Simulation summary

Q: What does PBEsol+DMFT give for Mn3Rh (space group P-4m2)?
A: The max. long-lived d moment (PM state) is 1.725 μB, the max. d-shell μ_inst is 2.635 μB and the quasiparticle mass renormalization is 3.682.

Q: What does r2SCAN give for Ca4Ag3Au (space group Pmm2)?
A: The density of states at the Fermi level with spin-orbit coupling is 0.61 per eV per atom.

Task: estimate the r²SCAN with HSE06 band edges result for a Cu antisite on the Sc site in Cu2GaO4Sc (space group P-3m1) (under the most favorable growth conditions for the defect).
Answer: defect formation enthalpy with the Fermi energy at midgap 0.23 eV

Q: What does r²SCAN+U give for AgO9Pu2Tl3 (space group P-3m1)?
A: The convex hull distance ΔE_hull is 286 meV per atom and the D_calc is 9.44 g/cm³.

Task: estimate the PBEsol result for Ge replacing Sn in K2O6SnTa (space group Fm-3m) (on 1 of 4 sublattice sites).
Answer: substitutional energy 0.5 eV

Q: What does r²SCAN+rVV10 give for In2GeSe4 (space group C2/m)?
A: The electron occupation of the 5s subshell per indium atom is 1.0, the centre of gravity of the occupied In 5s states with respect to the top of the valence band is -6.23 eV, the electron occupation of the 5p subshell per indium atom is 1.6, the electron occupation of the 4s subshell per germanium atom is 1.9, the centre of gravity of the occupied Ge 4s states with respect to the top of the valence band is -6.93 eV and the electron occupation of the 4p subshell per germanium atom is 1.9.

Task: estimate the r²SCAN+U result for Sr2YCu2MnO7 (space group Ima2).
Answer: elastic constant C11 196 GPa, elastic constant C12 68.8 GPa, elastic constant C13 65.3 GPa, elastic constant C22 251 GPa, elastic constant C23 92.5 GPa and elastic constant C33 257 GPa

Q: What does r2SCAN give for AgAuPd4 (space group Cmmm)?
A: The mean Bader atomic volume of palladium is 15.4 Å³, the mean Bader atomic volume of silver is 14.7 Å³ and the mean Bader atomic volume of gold is 17.8 Å³.

Q: What does r2SCAN give for CoCr3Ta2 (space group R-3m)?
A: The electron occupation of the 5d subshell per tantalum atom is 4.0, the Ta 5d-band center vs. E_F (occupied states) is -2.39 eV, the electron occupation of the 3d subshell per chromium atom is 5.2, the Cr 3d-band center vs. E_F (occupied states) is -2.07 eV, the electron occupation of the 3d subshell per cobalt atom is 7.7 and the Co 3d-band center vs. E_F (occupied states) is -2.82 eV.

Q: What does r2SCAN give for Al2BaIr (space group R-3m)?
A: The plasma energy ħω_p is 4.78 eV, the rms electron group velocity at E_F is 5.77 ×10⁵ m/s, the product of resistivity and mean free path is 14.4 ×10⁻¹⁶ Ω m², the plasma frequency along the direction where it is lowest is 1.85 eV, the ω_p,max is 5.70 eV and the product of resistivity and electron mean free path along the most favourable axis is 10.6 ×10⁻¹⁶ Ω m².

Task: estimate the HSEsol result for MgP2 (space group Pna2_1).
Answer: formation energy -0.4 eV/atom

Task: estimate the PBEsol result for rock-salt PbTe (space group Fm-3m).
Answer: isotropic modulus of rigidity 27.3 GPa, tensile modulus (isotropic) 68.1 GPa, isotropic transverse contraction ratio 0.248, elastic stiffness constant C11 126 GPa, elastic stiffness constant C12 4.4 GPa and elastic stiffness constant C13 4.4 GPa
In the lab, it shows a shear modulus of 23.1 GPa, a Young's modulus of 54.1 GPa (rock salt, ultrasonic sound velocity), a Poisson's ratio of 0.256 (isotropic average of measured elastic constants), a C11 of 108 GPa (303.2 K, measured by Houston et al.) and a C12 of 7.64 GPa (altaite, 298 K).

Task: estimate the r2SCAN result for La2YAgS5 (space group Cmc21).
Answer: electron DOS effective mass 0.87 m0, effective density of states at the conduction band edge at 300 K 2e+19 per cm³, gap to the next-higher conduction band 0.56 eV, valence-band hole effective mass 0.72 m0, hole density-of-states effective mass 0.92 m0 and 300 K effective density of valence-band states N_V 2.2e+19 per cm³

Q: What does r²SCAN+U give for Br6LiNa2U (space group P2_1/c)?
A: The convex hull distance ΔE_hull is 38 meV per atom and the D_calc is 4.37 g/cm³.

Q: What does r2SCAN give for CoAl2 (space group Fm-3m)?
A: The a-axis lattice constant is 5.614 Å, the D_calc is 4.239 g/cm³, the mean NN distance is 2.431 Å and the average distance between Co and its 8 nearest neighbours is 2.431 Å.

Task: estimate the rVV10 result for rhombohedral molybdenum(IV) sulfide (uniaxial [1-100] strain of -2%).
Answer: E_strain 4.682 meV per atom and tension-positive uniaxial stress -3.952 GPa

Task: estimate the r2SCAN result for BiCa2Pd6Sb (space group C2/m).
Answer: L* value 80, CIELAB red-green coordinate a* 1, b* value 4 and CIE 1976 a,b chroma 4

Task: estimate the r2SCAN result for Ga5Ir (space group I4/mcm).
Answer: imaginary dielectric function ε_2 (interband only) at 0.5 eV 49, imaginary dielectric function ε_2 (interband only) at 0.75 eV 31, imaginary dielectric function ε_2 (interband only) at 1 eV 25, imaginary dielectric function ε_2 (interband only) at 1.25 eV 18, imaginary dielectric function ε_2 (interband only) at 1.5 eV 19 and imaginary dielectric function ε_2 (interband only) at 2 eV 18

Q: What does r2SCAN give for manganese aluminum (MnAl) (space group Pm-3m) (remark: doubtful)?
A: The atomic volume is 14 Å3/atom.

Task: estimate the r2SCAN result for Mg2AsN3 (space group Cmc21).
Answer: D_calc 3.828 g/cm³, mean NN distance 1.877 Å, a-axis lattice constant 9.928 Å, cell length b 5.742 Å, c-axis length 5.039 Å and average distance between As and its 4 nearest neighbours 1.808 Å

Task: estimate the r²SCAN with HSE06 band edges result for Nb on W's site in scheelite-type BaWO4 (space group I41/a).
Answer: zero-phonon line for electron capture in charge state 0 4.44 eV, Franck–Condon relaxation energy on electron trapping by the 0 charge state 1.01 eV, mean phonon energy ħω for electron capture at q = 0 57 meV, lower-bound Huang-Rhys factor for capture of an electron by the defect with charge 0 17.6, classical CC-diagram barrier to nonradiative electron trapping by a defect of charge 0 2.92 eV and vertical emission energy for radiative electron capture by the 0 state 3.43 eV

Task: estimate the r²SCAN+rVV10 with HSE06 band edges result for N replacing Se in NaSe2Sm (space group R-3m).
Answer: unpaired-spin count for q = +2 1, unpaired-spin count for q = +1 0.00, unpaired-spin count for q = 0 1 and unpaired-spin count for q = -1 0.00

Q: What does HSE06 give for the XPS O 1s signal of R-niobia (space group C2/m)?
A: The BE relative to the VBM is 526.74 eV.

Q: What does PBEsol give for As2LaNiTi (space group I-4m2) (in the SrTiNiAs2 lattice)?
A: The mean density of states in a window of roughly ±0.2 eV centred on E_F is 0.988 states/eV per atom, the directionally averaged bare plasma frequency is 2.494 eV, the ħω_p,ab is 2.591 eV, the Drude plasma energy ħω_p along the c axis is 2.288 eV, the bulk resistivity × MFP, directional mean is 17.29 10⁻¹⁶ Ω m² and the ρλ perpendicular to the c-axis is 16.27 10⁻¹⁶ Ω m².

Q: What does MACE-MPA-0 (machine-learned potential) give for Al6CuNiPt2 (space group P3m1)?
A: The atomic volume is 15 Å3/atom.

Q: What does PBEsol give for CoHf4Ru (space group I422)?
A: The softest optical mode frequency at q = 0 (negative if unstable) is 68.31 cm-1.

Q: What does r²SCAN with HSE06 band edges give for N replacing S in Bi3In4S10 (space group P-1) (Wyckoff position 2i (0.37, 0.52, 0.9), at the chemical potential limit that most favours the defect)?
A: The charge-state +3 formation energy (E_F at the VB maximum) is 0.90 eV, the charge-state +2 formation energy (E_F at the VB maximum) is 1.55 eV, the charge-state +1 formation energy (E_F at the VB maximum) is 2.80 eV and the charge-state -1 formation energy (E_F at the VB maximum) is 3.09 eV.

Q: What does SG4 give for Ba2Se2Te (space group I4/mmm)?
A: The harmonic mean of the directional hole effective masses is 0.539 m0 and the optical transition energy (median) is 3.872 eV.

Task: estimate the r2SCAN result for VCoP2 (space group Pmc21).
Answer: plasma energy ħω_p 1.62 eV, rms electron group velocity at E_F 2.09 ×10⁵ m/s, plasma frequency along the direction where it is lowest 1.40 eV and ω_p,max 1.97 eV

Task: estimate the r2SCAN result for AsF5ORb2 (space group I4mm) (under biaxial strain of -0.5% in the (110) plane).
Answer: atomic volume 17 Å3/atom

Q: What does r²SCAN with HSE06 band edges give for Pr on Na's site in Rb2Na3ReO6 (space group C2/m) (site 4h at 0 0.17 0.5) (remark: further charges may be stable; 4f levels left out)?
A: The trap level E_t − E_v (2+/+) is 2.14 eV and the trap depth E_c − E_t (2+/+) is 1.40 eV.

Q: What does HSE06 give for CdZnSi2SbP3 (space group P1) (at 8 GPa)?
A: The softest optical mode frequency at q = 0 (negative if unstable) is 59.96 cm-1.